Simulation summary

- Ag2Cr3SbS8 (R-3m): r²SCAN entropy of lattice vibrations at 50 K 36 J/(mol K), entropy of lattice vibrations at 100 K 116 J/(mol K), entropy of lattice vibrations at 200 K 272 J/(mol K), entropy of lattice vibrations at 298 K 391 J/(mol K), entropy of lattice vibrations at 600 K 620 J/(mol K), entropy of lattice vibrations at 1000 K 795 J/(mol K)
- Cd5ZnO6 (C2/m): r²SCAN entropy of lattice vibrations at 50 K 29 J/(mol K), entropy of lattice vibrations at 100 K 101 J/(mol K), entropy of lattice vibrations at 200 K 235 J/(mol K), entropy of lattice vibrations at 298 K 335 J/(mol K), entropy of lattice vibrations at 600 K 530 J/(mol K), entropy of lattice vibrations at 1000 K 680 J/(mol K)
- Rb2WO4 (C2/m): r²SCAN entropy of lattice vibrations at 50 K 41.3 J/(mol K), entropy of lattice vibrations at 100 K 96.6 J/(mol K), entropy of lattice vibrations at 200 K 173.6 J/(mol K), entropy of lattice vibrations at 298 K 226.8 J/(mol K), entropy of lattice vibrations at 600 K 333.9 J/(mol K), entropy of lattice vibrations at 1000 K 418.6 J/(mol K)
- Zn2Sn2SbP3 (C2): r²SCAN+rVV10 entropy of lattice vibrations at 50 K 33.6 J/(mol K), entropy of lattice vibrations at 100 K 91.2 J/(mol K), entropy of lattice vibrations at 200 K 188.8 J/(mol K), entropy of lattice vibrations at 298 K 258.4 J/(mol K), entropy of lattice vibrations at 600 K 391.2 J/(mol K), entropy of lattice vibrations at 1000 K 491.2 J/(mol K)
- AgHf2P3O12 (R-3c, no. 167): r²SCAN entropy of lattice vibrations at 50 K 52 J/(mol K), entropy of lattice vibrations at 100 K 126 J/(mol K), entropy of lattice vibrations at 200 K 259 J/(mol K), entropy of lattice vibrations at 298 K 367 J/(mol K), entropy of lattice vibrations at 600 K 612 J/(mol K), entropy of lattice vibrations at 1000 K 821 J/(mol K)
- TaSbO5 (C2/c, no. 15): r²SCAN entropy of lattice vibrations at 50 K 7.7 J/(mol K), entropy of lattice vibrations at 100 K 30.1 J/(mol K), entropy of lattice vibrations at 200 K 82.6 J/(mol K), entropy of lattice vibrations at 298 K 128.1 J/(mol K), entropy of lattice vibrations at 600 K 228.9 J/(mol K), entropy of lattice vibrations at 1000 K 312.9 J/(mol K)
- MoZnN2 (P63/mmc, no. 194): r²SCAN entropy of lattice vibrations at 50 K 3.2 J/(mol K), entropy of lattice vibrations at 100 K 15.6 J/(mol K), entropy of lattice vibrations at 200 K 44.8 J/(mol K), entropy of lattice vibrations at 298 K 71.2 J/(mol K), entropy of lattice vibrations at 600 K 130.0 J/(mol K), entropy of lattice vibrations at 1000 K 178.4 J/(mol K)
- SrGe2O5 (P-1, no. 2): r²SCAN entropy of lattice vibrations at 50 K 8.0 J/(mol K), entropy of lattice vibrations at 100 K 32.8 J/(mol K), entropy of lattice vibrations at 200 K 92.0 J/(mol K), entropy of lattice vibrations at 298 K 144.8 J/(mol K), entropy of lattice vibrations at 600 K 261.6 J/(mol K), entropy of lattice vibrations at 1000 K 358.4 J/(mol K)
- ordered Rb1.5Na0.5ThS3 (C2/m, no. 12): r²SCAN+rVV10 entropy of lattice vibrations at 50 K 31.8 J/(mol K), entropy of lattice vibrations at 100 K 85.8 J/(mol K), entropy of lattice vibrations at 200 K 169.2 J/(mol K), entropy of lattice vibrations at 298 K 224.4 J/(mol K), entropy of lattice vibrations at 600 K 325.8 J/(mol K), entropy of lattice vibrations at 1000 K 401.4 J/(mol K)
- Ca3Al2Si3O12 (Ia-3d): r²SCAN entropy of lattice vibrations at 50 K 4 J/(mol K), entropy of lattice vibrations at 100 K 36 J/(mol K), entropy of lattice vibrations at 200 K 144 J/(mol K), entropy of lattice vibrations at 298 K 256 J/(mol K), entropy of lattice vibrations at 600 K 530 J/(mol K), entropy of lattice vibrations at 1000 K 766 J/(mol K) [measured: standard entropy = 260.12 J/(mol K) (grossular, 298.15 K)]
- Na2Se2O7 (P-1, no. 2): r²SCAN entropy of lattice vibrations at 50 K 28 J/(mol K), entropy of lattice vibrations at 100 K 81 J/(mol K), entropy of lattice vibrations at 200 K 179 J/(mol K), entropy of lattice vibrations at 298 K 255 J/(mol K), entropy of lattice vibrations at 600 K 416 J/(mol K), entropy of lattice vibrations at 1000 K 548 J/(mol K)
- Ca2ScAlS5 (Cmc21): r²SCAN entropy of lattice vibrations at 50 K 16.2 J/(mol K), entropy of lattice vibrations at 100 K 67.5 J/(mol K), entropy of lattice vibrations at 200 K 169.2 J/(mol K), entropy of lattice vibrations at 298 K 244.8 J/(mol K), entropy of lattice vibrations at 600 K 392.4 J/(mol K), entropy of lattice vibrations at 1000 K 504.9 J/(mol K)
- Ti2Y2O7 (C2/m, no. 12): r²SCAN entropy of lattice vibrations at 50 K 15 J/(mol K), entropy of lattice vibrations at 100 K 56 J/(mol K), entropy of lattice vibrations at 200 K 144 J/(mol K), entropy of lattice vibrations at 298 K 219 J/(mol K), entropy of lattice vibrations at 600 K 383 J/(mol K), entropy of lattice vibrations at 1000 K 515 J/(mol K) [measured: Ti2Y2O7 (Fd-3m): standard entropy = 211 J/(mol K) (single crystal, 298.15 K, integrated heat capacity)]
- AgScGe (P-62m, no. 189): r²SCAN entropy of lattice vibrations at 50 K 10.2 J/(mol K), entropy of lattice vibrations at 100 K 35.4 J/(mol K), entropy of lattice vibrations at 200 K 76.8 J/(mol K), entropy of lattice vibrations at 298 K 104.4 J/(mol K), entropy of lattice vibrations at 600 K 155.4 J/(mol K), entropy of lattice vibrations at 1000 K 193.2 J/(mol K)
- TlPt5Si (P4/mmm, no. 123): r²SCAN entropy of lattice vibrations at 50 K 48.3 J/(mol K), entropy of lattice vibrations at 100 K 121.8 J/(mol K), entropy of lattice vibrations at 200 K 222.6 J/(mol K), entropy of lattice vibrations at 298 K 287.7 J/(mol K), entropy of lattice vibrations at 600 K 406.0 J/(mol K), entropy of lattice vibrations at 1000 K 494.9 J/(mol K)
- Al2NiCl8 (C2/c, no. 15): r²SCAN+U+rVV10 entropy of lattice vibrations at 50 K 46 J/(mol K), entropy of lattice vibrations at 100 K 128 J/(mol K), entropy of lattice vibrations at 200 K 257 J/(mol K), entropy of lattice vibrations at 298 K 350 J/(mol K), entropy of lattice vibrations at 600 K 530 J/(mol K), entropy of lattice vibrations at 1000 K 668 J/(mol K)
- Sr3TeO6 (P21/c, no. 14): r²SCAN entropy of lattice vibrations at 50 K 20 J/(mol K), entropy of lattice vibrations at 100 K 68 J/(mol K), entropy of lattice vibrations at 200 K 160 J/(mol K), entropy of lattice vibrations at 298 K 234 J/(mol K), entropy of lattice vibrations at 600 K 388 J/(mol K), entropy of lattice vibrations at 1000 K 510 J/(mol K)
- GaZnON (Pca21, no. 29): r²SCAN entropy of lattice vibrations at 50 K 4.0 J/(mol K), entropy of lattice vibrations at 100 K 18.4 J/(mol K), entropy of lattice vibrations at 200 K 49.2 J/(mol K), entropy of lattice vibrations at 298 K 76.0 J/(mol K), entropy of lattice vibrations at 600 K 135.2 J/(mol K), entropy of lattice vibrations at 1000 K 183.6 J/(mol K)
- SrZr4As6O24 (R-3, no. 148): r²SCAN entropy of lattice vibrations at 50 K 74 J/(mol K), entropy of lattice vibrations at 100 K 214 J/(mol K), entropy of lattice vibrations at 200 K 494 J/(mol K), entropy of lattice vibrations at 298 K 724 J/(mol K), entropy of lattice vibrations at 600 K 1225 J/(mol K), entropy of lattice vibrations at 1000 K 1645 J/(mol K)
- HfGd2O5 (Cmcm, no. 63): r²SCAN entropy of lattice vibrations at 50 K 14.4 J/(mol K), entropy of lattice vibrations at 100 K 50.4 J/(mol K), entropy of lattice vibrations at 200 K 122.4 J/(mol K), entropy of lattice vibrations at 298 K 180.8 J/(mol K), entropy of lattice vibrations at 600 K 304.8 J/(mol K), entropy of lattice vibrations at 1000 K 402.4 J/(mol K)
- AlMgON (Pca21, no. 29): r²SCAN entropy of lattice vibrations at 50 K 0.8 J/(mol K), entropy of lattice vibrations at 100 K 6.4 J/(mol K), entropy of lattice vibrations at 200 K 27.2 J/(mol K), entropy of lattice vibrations at 298 K 49.6 J/(mol K), entropy of lattice vibrations at 600 K 104.8 J/(mol K), entropy of lattice vibrations at 1000 K 152.0 J/(mol K)
- Al2Cd3Si3O12 garnet: r²SCAN entropy of lattice vibrations at 50 K 16 J/(mol K), entropy of lattice vibrations at 100 K 66 J/(mol K), entropy of lattice vibrations at 200 K 192 J/(mol K), entropy of lattice vibrations at 298 K 310 J/(mol K), entropy of lattice vibrations at 600 K 588 J/(mol K), entropy of lattice vibrations at 1000 K 824 J/(mol K)
- BiMnO5P (P-1, no. 2): r²SCAN+U entropy of lattice vibrations at 50 K 15.2 J/(mol K), entropy of lattice vibrations at 100 K 48.8 J/(mol K), entropy of lattice vibrations at 200 K 112.0 J/(mol K), entropy of lattice vibrations at 298 K 164.0 J/(mol K), entropy of lattice vibrations at 600 K 277.6 J/(mol K), entropy of lattice vibrations at 1000 K 372.8 J/(mol K)
- Pd7Se4 (P21212): r²SCAN entropy of lattice vibrations at 50 K 54 J/(mol K), entropy of lattice vibrations at 100 K 157 J/(mol K), entropy of lattice vibrations at 200 K 315 J/(mol K), entropy of lattice vibrations at 298 K 417 J/(mol K), entropy of lattice vibrations at 600 K 604 J/(mol K), entropy of lattice vibrations at 1000 K 744 J/(mol K)
- Ta3SnS6 (P63/mcm, no. 193): r²SCAN entropy of lattice vibrations at 50 K 29 J/(mol K), entropy of lattice vibrations at 100 K 86 J/(mol K), entropy of lattice vibrations at 200 K 194 J/(mol K), entropy of lattice vibrations at 298 K 277 J/(mol K), entropy of lattice vibrations at 600 K 440 J/(mol K), entropy of lattice vibrations at 1000 K 565 J/(mol K)
- CaAl2S4 (Pnma): r²SCAN entropy of lattice vibrations at 50 K 10.5 J/(mol K), entropy of lattice vibrations at 100 K 43.4 J/(mol K), entropy of lattice vibrations at 200 K 115.5 J/(mol K), entropy of lattice vibrations at 298 K 172.2 J/(mol K), entropy of lattice vibrations at 600 K 284.9 J/(mol K), entropy of lattice vibrations at 1000 K 372.4 J/(mol K)
- Mg23Ba6 (Fm-3m, no. 225): r²SCAN entropy of lattice vibrations at 50 K 130 J/(mol K), entropy of lattice vibrations at 100 K 392 J/(mol K), entropy of lattice vibrations at 200 K 800 J/(mol K), entropy of lattice vibrations at 298 K 1070 J/(mol K), entropy of lattice vibrations at 600 K 1563 J/(mol K), entropy of lattice vibrations at 1000 K 1928 J/(mol K)
- Ag2O3 (Fdd2, no. 43): r²SCAN entropy of lattice vibrations at 50 K 8.0 J/(mol K), entropy of lattice vibrations at 100 K 28.5 J/(mol K), entropy of lattice vibrations at 200 K 69.5 J/(mol K), entropy of lattice vibrations at 298 K 104.5 J/(mol K), entropy of lattice vibrations at 600 K 180.0 J/(mol K), entropy of lattice vibrations at 1000 K 241.0 J/(mol K)
- Ba3AlS4Cl (Pnma): r²SCAN+rVV10 entropy of lattice vibrations at 50 K 45.0 J/(mol K), entropy of lattice vibrations at 100 K 124.2 J/(mol K), entropy of lattice vibrations at 200 K 242.1 J/(mol K), entropy of lattice vibrations at 298 K 321.3 J/(mol K), entropy of lattice vibrations at 600 K 471.6 J/(mol K), entropy of lattice vibrations at 1000 K 584.1 J/(mol K)
- YbCl2 (Pbca, no. 61): r²SCAN entropy of lattice vibrations at 50 K 18.0 J/(mol K), entropy of lattice vibrations at 100 K 47.4 J/(mol K), entropy of lattice vibrations at 200 K 90.6 J/(mol K), entropy of lattice vibrations at 298 K 118.8 J/(mol K), entropy of lattice vibrations at 600 K 169.8 J/(mol K), entropy of lattice vibrations at 1000 K 207.9 J/(mol K) [measured: standard entropy = 122.6 J/(mol K) (orthorhombic, 298 K)]
- BaCu2Ga (R-3m): r²SCAN entropy of lattice vibrations at 50 K 28.0 J/(mol K), entropy of lattice vibrations at 100 K 71.2 J/(mol K), entropy of lattice vibrations at 200 K 130.4 J/(mol K), entropy of lattice vibrations at 298 K 168.4 J/(mol K), entropy of lattice vibrations at 600 K 236.8 J/(mol K), entropy of lattice vibrations at 1000 K 287.6 J/(mol K)
- ZnAs (P-1, no. 2): r²SCAN entropy of lattice vibrations at 50 K 11.6 J/(mol K), entropy of lattice vibrations at 100 K 29.8 J/(mol K), entropy of lattice vibrations at 200 K 57.6 J/(mol K), entropy of lattice vibrations at 298 K 76.0 J/(mol K), entropy of lattice vibrations at 600 K 109.8 J/(mol K), entropy of lattice vibrations at 1000 K 135.2 J/(mol K)